Calculated properties

The (10-10) surface of Hf2Ta2Al3 in P6/mmm (ending in Ta2Al over Hf) was studied in r2SCAN, where its electron work function equals 4.34 eV.
Within PBEsol, the (100) surface of CaCu9Cd2 in P4/mbm (8.3 Å film) is found to have an electron work function of 4.50 eV.
A (110)-oriented surface of Nb3In in Pm-3n, #223 (terminated by a half layer of In, with Nb beneath) was studied in r2SCAN, where its electron work function equals 4.36 eV.
Within r2SCAN, a (10-11)-oriented surface of kagome FeSn in P6/mmm, #191 (terminated by a half layer of Fe, with Sn beneath) is found to have an electron work function of 4.11 eV. Measurements on FeSn (hexagonal kagome (alternating Fe3Sn and Sn2 layers), P6/mmm) find a work function of 4.1 eV (film, (0001) face, secondary electron cut-off photoemission).
The (010) surface of Mo4O11 in Pnma (ending in half a plane of O over Mo4O4) was studied in r2SCAN, where its electron work function equals 5.97 eV.
Within r2SCAN, a (100)-oriented surface of Y2IrPtIn4 in Amm2, #38 (terminated by a half layer of In, with YPt beneath) is found to have an electron work function of 4.11 eV.
A (11-28)-oriented surface of YNiAs in P63/mmc, #194 (spin-paired calculation) was studied in PBEsol, where its electron work function equals 3.68 eV.
Within r2SCAN, the (100) surface of Sr2Rh4Sn3Sb in P-4m2 (ending in SrRh2Sn2 over SrRh2SnSb) is found to have an electron work function of 3.81 eV.